Simulation summary

Calculations on PrP3O9·3H2O in P-6 with DFT-r2SCAN yield a compression modulus of 44 GPa.

With Boltzmann equation in r²SCAN, we obtain for perovskite NaSbO3 in Pnma a coherence fraction κC/(κP + κC) at 300 K from r2SCAN BTE calculations of 6.66 %, a κph anisotropy ratio (max/min, 300 K, r2SCAN-BTE) of 1.11, a minimum over directions of the r2SCAN lattice thermal conductivity (LTC) at 300 K of 8.03 W/(m·K), a mean relative phonon linewidth at 300 K (BTE, r2SCAN) of 1.55 % and an isotropic average of the lattice thermal conductivity tensor at 300 K (Boltzmann transport, r2SCAN meta-GGA) of 8.34 W/(m·K).

Calculations on monoclinic KO3Cl in P21/m with DFT-PBEsol yield a low-frequency dielectric constant of 5.1. In the lab, it shows a static permittivity of 5.1 (298 K, at 60 MHz).

With DFT-PBEsol, we obtain for ScHf3N4 in Pm-3m, no. 221 (compare: mixture) a volume calculated with the PBEsol functional of 11.30 Å^3/atom and an E_f (PBEsol) of -1.978 eV atom⁻¹.

Calculations on Pt3In2Ge in Cmcm, no. 63 with DFT-r2SCAN yield a n(Ge 4s) per atom summed over filled states of 1.5, a mean energy of the filled germanium 4s states measured from the Fermi level of -9.30 eV, a n(Ge 4p) per atom summed over filled states of 2.7 and a mean energy of the filled germanium 4p states measured from the Fermi level of -4.37 eV.

Calculations on LiCeO2 in P21/c with r²SCAN+U yield a compression modulus of 110 GPa.

With DFT-r2SCAN, we obtain for ordered TiIrCuGa0.5Al0.5 in P-4m2, no. 115 an average volume per atom of 13.9 Å^3/atom.

Calculations on NaLiGeBr4 in Imma, no. 74 with r²SCAN with spin–orbit coupling yield an Eg (r2SCAN+SOC) of 2.89 eV.

Calculations on HfGeS3 in Pnma, no. 62 (carriers: electrons, per-atom: 0.05) with DFT-PBEsol yield a superconducting critical temperature Tc with 0.05 extra electrons per atom of 1.2 K, an anisotropic Tc at a doping of 0.05 electrons per atom of 1.7 K, an electron-phonon coupling constant λ at a doping of 0.05 electrons per atom of 0.52 and a logarithmically averaged phonon energy ħω_log with 0.05 added electrons per atom of 9.3 meV.

Calculations on the (110) face of Ag3BiCd2O6 in C2/m, no. 12 (terminated by O over Cd) with DFT-r2SCAN yield an electron work function of 5.96 eV.

Calculations on K2Dy(CO3)(PO4) in P21/m, no. 11 with DFT-HSE06 (remark: 4f levels left out) yield a calculated Eg (direct) of 6.29 eV.

With HSE06 with spin–orbit coupling, we obtain for hole-type charge carriers in SrCaZnSb2 in Cmc21, no. 36 a S (300 K, doping 1e+18 cm⁻³) of 340 uV/K, a S (300 K, doping 1e+19 cm⁻³) of 157 uV/K and a S (300 K, doping 1e+20 cm⁻³) of 62 uV/K.

Calculations on Ni3Sn in I4/mmm, no. 139 (-1% biaxial strain in the (110) plane) with r²SCAN+rVV10 yield a DOS within ~0.2 eV of EF of 0.594 states/eV per atom, a ⟨vF⟩ of 4.265 10⁵ m/s, a ΔE vs. the undeformed cell of 2.426 meV per atom and an avg. in-plane stress (+ = tension) of -2.925 GPa.

Calculations on fcc iron in Fm-3m, no. 225 (-1.5% uniaxial strain along [110]) with MEAM (force field) yield an average volume per atom of 11.7 Å^3/atom. In the lab, unstrained Fe (Fm-3m) shows a volume of 11.58 Å³/atom (diffraction).

Calculations on Br on Se's site in SiSe2 in I-42d with r²SCAN+rVV10 with HSE06 band edges yield a ZPL (h⁺ capture at q = 0) of 1.95 eV, a dFC (hole capture, initial charge state 0) of 0.90 eV, a mean phonon energy Eph for capture of a hole by the 0 charge state of 20 meV, a lower-bound Huang-Rhys factor for capture of a hole by the defect with charge 0 of 45.8, a classical barrier ΔEb for non-radiative hole capture in the 0 charge state of 0.31 eV and a free-to-bound emission peak (radiative hole capture, initial q = 0) of 1.05 eV.

With DFT-r2SCAN, we obtain for substitutional niobium on the molybdenum site in La2MoO6 in P21/c, no. 14 (1 in 4) a ΔE_sub of -0.32 eV.